[CHGNet 0.3.0 (machine-learned potential)] Hf₃Sn [P6₃/mmc, No. 194]: mean atomic volume = 21.8 A^3/atom
[r2SCAN+rVV10] Bi₃Ca₃Rh [Pmn2₁, No. 31]: mean atomic volume = 28.4 A^3/atom
[DFT-r2SCAN] rubidium niobate [P4mm, No. 99]: mean atomic volume = 16.2 A^3/atom; vs lab value: RbNbO3 (P-1): volume 17.27 Å³/atom (diffraction)
[DFT-r2SCAN] La2Cu4AgAl3 [P-4m2]: mean atomic volume = 19.0 A^3/atom
[DFT-HSE06] MoRh₅RuTa [Amm2, No. 38]: mean atomic volume = 14.0 A^3/atom
[DFT-r2SCAN] DyIrSi3 [I4mm]: mean atomic volume = 17.0 A^3/atom
[HSE06+D3] rock salt strontium monosulfide: mean atomic volume = 26.1 A^3/atom; vs lab value: volume 27.26 Å³/atom (diffraction)
[DFT-r2SCAN] Ag₅Pt [Cm, No. 8]: mean atomic volume = 16.9 A^3/atom
[DFT-r2SCAN] Pr2SbO5F [P21/c]: mean atomic volume = 13.2 A^3/atom
[DFT-PBEsol] AlAs₄B₃Ga₂N₂ [Cm, No. 8]: mean atomic volume = 14.5 A^3/atom
[DFT-HSE06] B₂Be₂N₅P [C2, No. 5]: mean atomic volume = 6.9 A^3/atom
[DFT-r2SCAN] Al₂ScTi₂ [P4/mbm, No. 127]: mean atomic volume = 18.3 A^3/atom